Calculated properties

- Eu6TeO12 [R-3]: DFT (r2SCAN) calculated minimum direct band gap 0.26 eV, calculated energy gap including spin-orbit interaction 0.27 eV
- trigonal Sn4I7Br [P3m1]: hybrid DFT (HSE06) calculated minimum direct band gap 2.20 eV, calculated energy gap including spin-orbit interaction 2.00 eV, calculated lowest direct energy gap with spin–orbit effects 2.00 eV
- orthorhombic K7NbAs4 [Pmn2_1]: hybrid DFT (HSE06) calculated minimum direct band gap 1.93 eV, calculated energy gap including spin-orbit interaction 1.89 eV; vs expt.: band gap 1.8 eV
- Ge3AsP [C2/m]: hybrid DFT (HSE06) calculated minimum direct band gap 0.49 eV, ρ_calc 4.39 g/cm³, E_compound − E_competing phases 68 meV atom⁻¹
- rhombohedral Sr3NiIrO6 [R-3c]: hybrid DFT (HSE06) calculated minimum direct band gap 1.46 eV
- monoclinic Na3Co5O10 [Cm]: hybrid DFT (HSE06) calculated minimum direct band gap 2.71 eV
- NiAs-type MgSe [P63/mmc]: hybrid DFT (HSE06) calculated minimum direct band gap 3.42 eV, calculated energy gap including spin-orbit interaction 3.21 eV; vs expt.: MgSe (zinc blende, F-43m): band gap 4.05 eV (300 K); MgSe (zincblende, F-43m): band gap 4.0 eV
- Na5TlS4 [P21/m]: hybrid DFT (HSE06) calculated minimum direct band gap 2.34 eV, calculated energy gap including spin-orbit interaction 2.34 eV, calculated lowest direct energy gap with spin–orbit effects 2.34 eV